DFT results

Q: What does HSE06 give for GdBr2Cl [C2/m]?
A: The calculated band gap is 5.00 eV.

Q: What does DD-r2SCANH with spin-orbit coupling give for the barium zirconium selenide BaZrSe3 [Pnma]?
A: The calculated band gap is 1.31 eV.

Task: estimate the r2SCAN+U result for K2CrOF5 [Cmcm].
Answer: calculated band gap 2.18 eV

Experimentally, CdP4 (P21/c) has a band gap of 1.0 eV (monoclinic).
Task: estimate the HSE06 result for the cadmium phosphide CdP4 [P2_1/c].
Answer: calculated band gap 1.03 eV

Q: What does HSE06 give for Cs2ZrTe3O12 [R-3m]?
A: The calculated band gap is 3.51 eV.

Task: estimate the HSE06 result for the lanthanum nickel germanide La2NiGe2 [C2/m].
Answer: calculated band gap 0.00 eV

Task: estimate the HSE06 result for TiO(OH)2 [P2_1/c].
Answer: calculated band gap 4.93 eV

In the lab, MoP2 (orthorhombic Cmc21) at ambient pressure shows a band gap of 0 eV (metallic, no gap).
Task: estimate the LDA result for MoP2 [C2/m] (at 9 GPa).
Answer: calculated band gap 0.00 eV